First-principles data

According to r²SCAN+rVV10, AgTaO(SeO3)2 (space group Cmcm) has a dω_max/dP of 3.8 cm-1/GPa, a Grüneisen parameter of the highest-frequency mode of 0.19, a minimum phonon Gruneisen parameter with a low-frequency cutoff of 50 cm-1 of -0.2 and an elastic bulk modulus of 47 GPa. At the r2SCAN meta-GGA level, Cu2MoO5 (space group #12) shows a dω_max/dP of 5.1 cm-1/GPa, a Grüneisen parameter of the highest-frequency mode of 0.28, a minimum phonon Gruneisen parameter with a low-frequency cutoff of 50 cm-1 of -0.7 and an elastic bulk modulus of 51 GPa. According to r²SCAN+rVV10, CaAu2F12 (space group P-4m2) has a dω_max/dP of 7.3 cm-1/GPa, a Grüneisen parameter of the highest-frequency mode of 0.20, a minimum phonon Gruneisen parameter with a low-frequency cutoff of 50 cm-1 of -0.7 and an elastic bulk modulus of 18 GPa. According to r2SCAN meta-GGA, ZrPtAl (space group #189) has a dω_max/dP of 4.6 cm-1/GPa, a Grüneisen parameter of the highest-frequency mode of 2.21, a minimum phonon Gruneisen parameter with a low-frequency cutoff of 50 cm-1 of 1.2 and an elastic bulk modulus of 165 GPa. At the r2SCAN meta-GGA level, γ-Cu3Sn (space group #225) shows a dω_max/dP of 3.3 cm-1/GPa, a Grüneisen parameter of the highest-frequency mode of 2.22, a minimum phonon Gruneisen parameter with a low-frequency cutoff of 50 cm-1 of 2.22 and an elastic bulk modulus of 125 GPa. Experiment gives Cu3Sn (Pmmn) a bulk modulus of 113.8 GPa (ultrasonic pulse-echo). At the r²SCAN+rVV10 level, InS (indium monosulfide) (space group #166) shows a dω_max/dP of 6.9 cm-1/GPa, a Grüneisen parameter of the highest-frequency mode of 0.67, a minimum phonon Gruneisen parameter with a low-frequency cutoff of 50 cm-1 of 0.3 and an elastic bulk modulus of 29 GPa. According to r2SCAN meta-GGA, Ba2Cu3VS6 (space group #15) has a dω_max/dP of 5.3 cm-1/GPa, a Grüneisen parameter of the highest-frequency mode of 0.43, a minimum phonon Gruneisen parameter with a low-frequency cutoff of 50 cm-1 of 0.28 and an elastic bulk modulus of 39 GPa. According to r2SCAN meta-GGA, HfGeSe (space group #129) has a dω_max/dP of 2.6 cm-1/GPa, a Grüneisen parameter of the highest-frequency mode of 1.37, a minimum phonon Gruneisen parameter with a low-frequency cutoff of 50 cm-1 of 1.0 and an elastic bulk modulus of 117 GPa. At the r²SCAN+rVV10 level, YO(NO3) (yttrium oxynitrate) (space group #54) shows a dω_max/dP of -1.6 cm-1/GPa, a Grüneisen parameter of the highest-frequency mode of -0.06, a minimum phonon Gruneisen parameter with a low-frequency cutoff of 50 cm-1 of -0.06 and an elastic bulk modulus of 58 GPa. At the r2SCAN meta-GGA level, C36 HfZn2 (space group #194) shows a dω_max/dP of 4.0 cm-1/GPa, a Grüneisen parameter of the highest-frequency mode of 1.80, a minimum phonon Gruneisen parameter with a low-frequency cutoff of 50 cm-1 of 1.2 and an elastic bulk modulus of 122 GPa. At the r2SCAN meta-GGA level, MnRhGe (space group #189) shows a dω_max/dP of 3.8 cm-1/GPa, a Grüneisen parameter of the highest-frequency mode of 2.13, a minimum phonon Gruneisen parameter with a low-frequency cutoff of 50 cm-1 of -0.3 and an elastic bulk modulus of 159 GPa. According to r2SCAN meta-GGA, Ru2CrGe (space group #225) has a dω_max/dP of 2.0 cm-1/GPa, a Grüneisen parameter of the highest-frequency mode of 1.90, a minimum phonon Gruneisen parameter with a low-frequency cutoff of 50 cm-1 of 1.9 and an elastic bulk modulus of 252 GPa. According to r2SCAN meta-GGA, Ta6Zn7 (space group #166) has a dω_max/dP of 2.9 cm-1/GPa, a Grüneisen parameter of the highest-frequency mode of 1.69, a minimum phonon Gruneisen parameter with a low-frequency cutoff of 50 cm-1 of 1.4 and an elastic bulk modulus of 179 GPa. According to r2SCAN meta-GGA, orthorhombic copper germanium selenide has a dω_max/dP of 5.6 cm-1/GPa, a Grüneisen parameter of the highest-frequency mode of 1.41, a minimum phonon Gruneisen parameter with a low-frequency cutoff of 50 cm-1 of -1.8 and an elastic bulk modulus of 68 GPa. At the r2SCAN meta-GGA level, VAl10 (space group #227) shows a dω_max/dP of 7.1 cm-1/GPa, a Grüneisen parameter of the highest-frequency mode of 1.55, a minimum phonon Gruneisen parameter with a low-frequency cutoff of 50 cm-1 of 0.3 and an elastic bulk modulus of 96 GPa.